DFT results

FeBe3 (R-3m); r2SCAN; net magnetic moment 0.4 μB/atom
tungsten hafnium nitride WHfN$_{2}$ (P$\bar{6}$m2, No. 187); r2SCAN; density of states within about 0.2 eV of the Fermi level 0.113 states/eV per atom; shear modulus (Hill average) 208.6 GPa; Young's modulus (Hill average) 512.3 GPa; elastic constant C11 602.9 GPa; elastic constant C12 183.3 GPa; elastic constant C13 155.7 GPa
uranium boride UB$_{6}$ (Pm$\bar{3}$m, No. 221); r2SCAN; formation energy -0.4 eV/atom
lithium aluminum selenide Li$_{3}$AlSe$_{3}$ (P1, No. 1); r2SCAN+rVV10; volume 21 Å³/atom
magnesium manganese vanadium oxide MgMnV$_{2}$O$_{6}$ (P1, No. 1); r2SCAN+U; density 4.47 g/cm³; energy above competing phases 19 meV/atom
cesium thallium scandium fluoride Cs$_{2}$TlScF$_{6}$ (Fm$\bar{3}$m, No. 225); r2SCAN+rVV10; net magnetic moment 0.0 μB/atom
MnOsSb (F-43m); r2SCAN; density 10.76 g/cm³; energy above competing phases 177 meV/atom; cohesive energy 4.61 eV/atom; states at Fermi level 0.48 per eV per atom
InPS$_{4}$ (I$\bar{4}$, No. 82); HSE06; calculated least direct gap 3.49 eV; vs measured: band gap 3.44 eV
calcium magnesium hafnium germanide CaMgHfGe$_{2}$ (Cmmm, No. 65), under biaxial strain of -2% in the (001) plane; PBEsol; lattice constant a 9.590 Å; lattice constant b 10.08 Å; lattice constant c 4.092 Å; density 6.516 g/cm³; mean distance to the nearest neighbour 2.679 Å; shortest distance from Ca to its first shell of neighbours 2.895 Å
Gd$_{4}$AuBi$_{3}$ intermetallic (Pm$\bar{3}$m, No. 221); r2SCAN; shear modulus 29 GPa; Young's modulus 74 GPa
zirconium hafnium carbide ZrHf$_{2}$C$_{3}$ (P$\bar{3}$m1, No. 164); PBEsol; density of states within about 0.2 eV of the Fermi level 0.144 states/eV per atom
thallium vanadium molybdenum sulfide TlVMo$_{3}$S$_{8}$ (P6$_{3}$/mmc, No. 194); r2SCAN+rVV10; bulk modulus 45 GPa
CsAlF4 (I-4m2); HSE06@PBE; calculated band gap 9.0 eV
Li$_{2}$VO$_{2}$N (Cmcm, No. 63); mBJ; calculated excess of the least direct gap over the band gap in mBJ 0.18 eV
manganese iron boride Mn$_{2}$FeB$_{4}$ (Immm, No. 71); r2SCAN; formation energy -0.3 eV/atom
CdPb3 (Pm-3m); r2SCAN (remark: doubtful); density of states within about 0.4 eV of the Fermi level 0.495 states/eV per atom; energy of mixing from Pb and Cd in the Fm-3m structure 46.87 meV/atom
Ta3W3Ge2 (R32); r2SCAN; shear modulus 129 GPa; Young's modulus 328 GPa
rock-salt SrO, under biaxial strain of +1% in the (111) plane; PET-MAD-S 1.6+D3(BJ) (machine-learned potential); energy relative to the unstrained cell 1.809 meV/atom; mean in-plane stress, positive in tension 1.745 GPa
GaInN2 (R3m); revPBE+D3(BJ) (remark: doubtful: the gap is so narrow that the bands may be inverted); mean electron effective mass 0.04 m_e
titanium tin oxide TiSnO$_{3}$ (R$\bar{3}$, No. 148); r2SCAN; mean electron effective mass 1.75 m_e
manganese oxide MnO$_{2}$ (Pbca, No. 61); r2SCAN+U; largest atomic moment 2.51 μB; magnetisation 0.00 T; lead of parallel spins over the best other order -19.8 meV per magnetic atom; vs measured: MnO2 (P42/mnm): ordered moment 2.34 μB (for Mn)
scandium nickel telluride Sc$_{5}$Ni$_{2}$Te$_{2}$ (Cmcm, No. 63); PBE; net magnetic moment 0.0 μB/atom
ordered W$_{0.5}$Mo$_{0.5}$O$_{3}$ (Amm2, No. 38), two-dimensional crystal, 1L; rev-vdW-DF2; cleavage energy 0.3 J/m2
GaB$_{2}$N$_{2}$P (I$\bar{4}$m2, No. 119), keeping the AlB$_{2}$N$_{2}$P lattice; AM05; mean electron effective mass 0.40 m_e
V$_{2}$O$_{2}$(SO$_{4}$)$_{3}$ (C2, No. 5); r2SCAN+U+rVV10; volume 13 Å³/atom
sodium beryllium nitride NaBeN (P6$_{3}$/mmc, No. 194); r2SCAN; density 2.57 g/cm³; energy above competing phases 74 meV/atom; cohesive energy 3.89 eV/atom
Sr$_{3}$O$_{2}$I$_{2}$ (Pnma, No. 62); r2SCAN; formation energy -2.5 eV/atom
HoPt$_{4}$Au$_{2}$Hg intermetallic (I4/mmm, No. 139); vdW-DF3-opt2 (remark: 4f levels left out); calculated band gap 0.0 eV
calcium nickel oxide Ca$_{3}$Ni$_{5}$O$_{12}$ (R3, No. 146); r2SCAN; volume 11 Å³/atom
LaIrGe (P4/nmm); PBE; net magnetic moment 0.0 μB/atom
TiRu$_{2}$Al intermetallic (P4/mmm, No. 123); r2SCAN; volume 14 Å³/atom
nickel carbide Ni$_{2}$C (I4/mcm, No. 140); LDA (VWN) (remark: doubtful); density of states within about 0.2 eV of the Fermi level 0.382 states/eV per atom